First-principles data

Within DFT-r2SCAN, Ti5N3H2 in R-3m is found to have a CIELAB lightness L* of 82, an a* of 0.00, a b* of 2 and a C* of 2.
Within r2SCAN+rVV10, AlTl2KF6 in Fm-3m is found to have a net magnetization of 0.00 μB/atom.
The (100) surface of Ni3Ge2Si in P21/c was studied in DFT-r2SCAN, where its O adsorption energy (r2SCAN) equals 0.66 eV and its hydrogen adsorption energy minus oxygen adsorption energy with the r2SCAN meta-GGA functional equals -0.86 eV.
Fe3Ni2 in P4/mmm (+0.8% uniaxial strain along [100]) was studied in DFT-HSE06, where its net magnetization equals 2.09 μB/atom. Experiment gives unstrained Fe0.6Ni0.4 (alloy, Fm-3m) a saturation moment per atom of 1.673 μB (5 K, SQUID magnetometry).
SnON in C2/m was studied in r2SCAN+rVV10, where its valence-band density-of-states effective mass equals 2.4 m0, its NV (300 K) equals 9.3e+19 per cm³ and its VB1–VB2 splitting equals 0.58 eV.
LaPt3Ge in P4mm was studied in DFT-HSE06, where its single-crystal elastic constant C33 equals 214.0 GPa, its single-crystal elastic constant C44 equals 58.87 GPa, its ν_VRH equals 0.317, its isotropic aggregate VP equals 3.942 km s⁻¹, its polycrystalline transverse sound velocity equals 2.039 km s⁻¹ and its Debye temperature from elastic wave velocities equals 253.6 K.
ordered Cd0.8Hg0.2Se in I-4 was studied in PET-OMAD-S (machine-learned potential), where its lowest zone-center optical phonon frequency (negative if imaginary) equals 34.51 cm^-1, its average κL at 300 K equals 2.185 W m⁻¹ K⁻¹, its lattice thermal conductivity perpendicular to the c axis at 300 K equals 2.192 W m⁻¹ K⁻¹, its c-axis phonon thermal conductivity κph at T = 300 K equals 2.171 W m⁻¹ K⁻¹ and its mean phonon thermal conductivity κph at 300 K, excluding phonon-isotope scattering equals 2.199 W m⁻¹ K⁻¹.
AgYRaS3 in C2/m was studied in r2SCAN+rVV10 shifted to the HSE06 gap, where its RI (long-wavelength limit) equals 2.41, its ε∞ equals 5.79, its index of refraction n for 589 nm light equals 2.57, its Δn (long-wavelength limit) equals 0.025, its birefringence Δn at 589 nm equals 0.076 and its direct absorption onset at α = 1 μm⁻¹ equals 2.68 eV.
Within DFT-PBEsol, Sc5Cu5O13 in P1 is found to have a largest atomic spin magnetic moment of 0.324 Bohr magnetons.
Within DFT-PBEsol, Ge3Si in P21/m (-1% biaxial strain in the (001) plane) (remark: without LO-TO splitting) is found to have a highest phonon wavenumber at q = 0 (without LO–TO splitting) of 471 cm^-1.
Within DFT-r2SCAN, Zr10Ge7 in P-31m is found to have a ρ(300 K) of 64.0 μΩ-cm.
Within r2SCAN+rVV10, LaAc2ThBi4 in P2/m is found to have a DOS(EF) of 0.31 per eV per atom.